According to DFT (r2SCAN), NbIr<sub>2</sub>B<sub>2</sub> [Imm2] has a magnetic moment of 0.00 μB/atom. According to hybrid DFT (HSE06), GeS [Fddd] has a theoretical band gap of 1.19 eV. As measured, GeS (phase not stated) has a band gap of 1.65 eV (indirect, bulk). According to r2SCAN+rVV10, F-43m CuCl(110) on Fd-3m Si(110), fit 2 has an interface separation work (W<sub>sep</sub>) of 1.55 J m⁻² and a shortest cross-interface distance d<sub>min</sub> of 2.13 Å. According to DFT (r2SCAN), tetragonal Heusler Pt<sub>2</sub>MnGa has a volume of 14.6 Å³/atom. At the r2SCAN+U level, CeCrTiO<sub>6</sub> [P4<sub>2</sub>nm] shows a magnetic moment of 0.22 μB/atom. According to TM, Ba2IrO4 [I4/mmm] (-1% uniaxial strain along [110]) has a density of states N(E) averaged over approximately E<sub>F</sub> ± 0.2 eV of 0.535 states/eV per atom, an E<sub>strained</sub> − E<sub>unstrained</sub> of 0.896 meV atom⁻¹ and a σ (uniaxial, tension positive) of -1.699 GPa. According to optB88-vdW, BaSrNiVO<sub>6</sub> [F-43m] has a theoretical band gap of 0.00 eV. According to GW (G0W0 from r2SCAN), Sc<sub>2</sub>TeSe<sub>2</sub> [Immm] has a theoretical minimum direct band gap of 2.40 eV, a quasi-particle pole strength at the valence band top of 0.77, a QP weight at the CBM of 0.73, a theoretical band gap with SOC of 1.62 eV and a theoretical lowest direct bandgap including spin-orbit interaction of 2.33 eV. At the DFT (r2SCAN) level, TiIr3Zn2 [Cmmm] shows a C44 of 134 GPa, a C55 of 132 GPa and a C66 of 76.6 GPa. According to DFT (r2SCAN), RhGa<sub>12</sub>Al<sub>6</sub> [P-1] has a bare plasma frequency ω<sub>pl</sub> of 5.13 eV, an rms electron group velocity at E<sub>F</sub> of 7.46 ×10⁵ m/s, a resistivity–mean free path product (ρλ) of 15.1 ×10⁻¹⁶ Ω m², a plasma frequency along the direction where it is lowest of 4.20 eV, a maximum Drude plasma frequency of 6.23 eV and a resistivity–mean free path product along the best axis of 11.0 ×10⁻¹⁶ Ω m². According to DFT (r2SCAN), dhcp Sm has a volume of 33.9 Å³/atom. As measured, Sm (R-3m) has a volume of 33.12 Å³/atom (diffraction). According to DFT (r2SCAN), BaPd<sub>2</sub>SnSb [P2<sub>1</sub>/m] has a mean Bader basin volume V<sub>Bader</sub> of Ba of 25.9 Å^3, a mean Bader basin volume V<sub>Bader</sub> of Pd of 22.7 Å^3, a mean Bader basin volume V<sub>Bader</sub> of Sn of 24.2 Å^3 and a mean Bader basin volume V<sub>Bader</sub> of Sb of 26.3 Å^3. At the DFT (r2SCAN) level, Zn2SiO4-III [Pnma] shows a Fröhlich α<sub>e</sub> of 1.65, an E<sub>b</sub> of the large electron polaron of 110.9 meV, a phonon-renormalised electron mass (Fröhlich polaron) of 0.514 m₀, a dimensionless Fröhlich parameter α (holes) of 3.80 and a hole Fröhlich polaron binding energy E<sub>pol</sub> of 263.9 meV. At the DFT (r2SCAN) level, Sr<sub>2</sub>Rh<sub>4</sub>Sn<sub>3</sub>Bi [P-4m2] shows an ε<sub>2</sub>^inter(3 eV) of 7.4 and an ε<sub>2</sub>^inter(5 eV) of 7.2. According to DFT (r2SCAN), F substituting for O paired with Ge substituting for La in A-La<sub>2</sub>O<sub>3</sub> (remark: the host may rearrange around F_O–Ge_La(-2)) has a transition level ε(0/2-) measured from the VBM of 3.67 eV and a transition level ε(2-/4-) measured from the VBM of 3.67 eV. At the DFT (r2SCAN) level, BaCuGaF<sub>6</sub> [C2] (remark: has imaginary modes) shows a softest phonon mode frequency (negative if unstable) of -44 1/cm, an ω<sub>max</sub> of 549 1/cm and a highest Γ-point LO phonon wavenumber of 548 1/cm.